Simulation summary

formula & space group & case & theory & average volume per atom [Å³/atom] & observed \\
\hline
Ru2Co & P-3m1 & - & r2SCAN meta-GGA & 12.8 & - \\
Ti3O5 (trititanium pentaoxide) & C2/m & - & r2SCAN+U & 11.2 & volume 10.93 Å³/atom (diffraction) \\
VTi3CN & Imm2 & - & r2SCAN meta-GGA & 12.5 & - \\
PdCaF6 & Fm-3m & - & r2SCAN meta-GGA & 17.8 & PdCaF6 (R-3): volume 14.18 Å³/atom (diffraction) \\
Al2Ti6O & Fm-3m & - & GGA-PBEsol & 14.7 & - \\
AuLiCsSb & R3m & - & r2SCAN+rVV10 & 31.2 & - \\
Zr8CN2 & C2/m & - & r2SCAN meta-GGA & 18.0 & - \\
Ga2CoGd & Cmmm & - & r2SCAN meta-GGA & 18.2 & - \\
DyK3Si2O7 & P63/mcm & - & r2SCAN meta-GGA & 15.5 & volume 15.52 Å³/atom (diffraction) \\
AgY2Si & Amm2 & - & SCAN & 23.5 & - \\
VAg3Sc3Te8 & R-3m & under 3 GPa pressure & GGA-PBEsol & 25.0 & - \\
AlRu3Ti2 & P4/mmm & (001) in-plane biaxial strain of +1.2% & r2SCAN+SOC & 14.3 & - \\
Al2PbCl8 & C2/c & - & r2SCAN+rVV10 & 27.4 & - \\
AuRh4Nb5 & P4/mmm & - & r2SCAN meta-GGA & 16.0 & - \\
Tl4WO5 & I4 & - & r2SCAN meta-GGA & 18.2 & - \\
YAlO3 & Pnma & - & HSE06 hybrid DFT & 10.1 & YAlO3 (P63/mmc): volume 12.34 Å³/atom (diffraction) \\
SnCaS3 & Pnma & - & r2SCAN meta-GGA & 22.4 & - \\
HfZrSn2S8 & I-4m2 & - & r2SCAN+SOC & 23.7 & - \\
Cu2Tl3O4 & C2/c & - & r2SCAN+U & 17.3 & - \\
GaPd8Ru2 & C2/m & - & PET-OMat-S (machine-learned potential) & 14.9 & - \\
SnAg2La2Si & P3m1 & - & r2SCAN meta-GGA & 25.3 & - \\
Y8Si5As & I-4 & - & r2SCAN meta-GGA & 24.1 & - \\
AlSb (aluminium antimonide) & F-43m & - & r2SCAN meta-GGA & 29.6 & volume 28.86 Å³/atom (diffraction) \\
AlLiGe2P4 & I-4 & - & r2SCAN meta-GGA & 20.2 & - \\
Pm(BH4)3 & Fm-3c & - & r2SCAN meta-GGA & 11.3 & - \\
PdIrCo2 & P4/mmm & - & r2SCAN meta-GGA & 13.2 & - \\
wurtzite BeS & P63mc & -1.5% biaxial strain in the (11-20) plane & DFT-LDA & 13.6 & - \\
TlLaSe2 & R-3m & - & r2SCAN meta-GGA & 32.4 & - \\
CuNb & P2/m & - & GGA-PBEsol & 14.5 & - \\
half-Heusler SnPdZr & - & - & r2SCAN meta-GGA & 21.4 & volume 21.05 Å³/atom (diffraction) \\
ZnAg2SiO4 & Pc & under uniaxial strain of -0.5% in the [001] direction & SG4 & 12.8 & unstrained ZnAg2SiO4 (Pc): volume 12.98 Å³/atom (diffraction) \\
Cd2Li2SbP & R3m & - & r2SCAN meta-GGA & 21.8 & - \\